K3La2CeSe6 (C2/m) by r2SCAN+rVV10 → atomic volume 31.6 Å³/atom
monoclinic silver mercury selenide AgHgSe (No. 12) by r2SCAN+rVV10 → atomic volume 24.5 Å³/atom
infinite-layer LaNiO2, at 5 GPa by PBEsol+U → atomic volume 12.3 Å³/atom
HfNb5C4 (C2/m) by r2SCAN → atomic volume 13.4 Å³/atom
rhombohedral rubidium indium oxide RbInO2 (No. 166), +3% uniaxial strain along [0001] by LDA → atomic volume 15.1 Å³/atom
monoclinic cesium rubidium potassium chloride CsRbK2Cl4 (No. 10) by SCAN+rVV10 → atomic volume 34.0 Å³/atom
tetragonal radium americium sulfide Ra2AmS6 (No. 137) by r2SCAN+rVV10 → atomic volume 27.1 Å³/atom
Ta3CoB5 (P-62c) by r2SCAN → atomic volume 9.8 Å³/atom
Mg3AgGa4 (Immm) by r2SCAN → atomic volume 18.8 Å³/atom
C15 MgCu2 by revPBE → atomic volume 14.9 Å³/atom [experiment: volume = 14.42 Å³/atom (diffraction)]
orthorhombic strontium platinum phosphide Sr3PtP2 (No. 62) by r2SCAN+rVV10 → atomic volume 26.0 Å³/atom
CdZn3O4 (P3m1) by HSE06 → atomic volume 12.9 Å³/atom
orthorhombic zirconium vanadium boride Zr2VB4 (No. 71) by r2SCAN → atomic volume 11.0 Å³/atom
tetragonal lead cadmium fluoride PbCd2F8 (No. 121) by r2SCAN → atomic volume 13.8 Å³/atom
Co5PdNi2 (R3m) by r2SCAN → atomic volume 11.4 Å³/atom
Sc2Te (I4/mmm), -3% biaxial strain in the (001) plane by LDA → atomic volume 20.4 Å³/atom
antiperovskite Mg3NP by LDA → atomic volume 13.9 Å³/atom
tetragonal intermetallic MgLaZn2In (No. 119) by r2SCAN+D4+SOC → atomic volume 22.3 Å³/atom
tetragonal RuO2 (ruthenium dioxide) (No. 141) by r2SCAN → atomic volume 12.0 Å³/atom [experiment: RuO2 (P42/mnm): volume = 10.46 Å³/atom (diffraction)]
cubic In4As3P (No. 215) by r2SCAN+rVV10 → atomic volume 27.4 Å³/atom
orthorhombic CsNpSF2 (No. 63) by r2SCAN → atomic volume 25.1 Å³/atom
orthorhombic intermetallic SrMg2Au (No. 63) by r2SCAN → atomic volume 26.2 Å³/atom
trigonal tin lead germanide SnPbGe2 (No. 156) by r2SCAN → atomic volume 30.3 Å³/atom
monoclinic Cu3SbTe4 (No. 12) by PET-MAD-S 1.6 (machine-learned potential) → atomic volume 24.0 Å³/atom
rhombohedral cobalt rhodium chloride CoRhCl6 (No. 148) by rMS-RPBEl → atomic volume 21.9 Å³/atom
Rh2VGa (I4/mmm) by r2SCAN → atomic volume 13.6 Å³/atom
YNiO3 (R-3c) by r2SCAN+U → atomic volume 10.5 Å³/atom
tetragonal zirconium titanium telluride Zr2TiTe2 (No. 139) by r2SCAN+rVV10 → atomic volume 24.7 Å³/atom
GdAl0.25Ga0.75O3 (Pnma), random alloy by r2SCAN → atomic volume 11.0 Å³/atom
Mn2Pd3Pt3 (Pmmm) by r2SCAN → atomic volume 14.9 Å³/atom
orthorhombic Cs4F3Br (No. 47) by SOGGA11 → atomic volume 47.3 Å³/atom
PdGa (P213) by MS2 → atomic volume 14.5 Å³/atom [experiment: volume = 14.68 Å³/atom (295 K, diffraction)]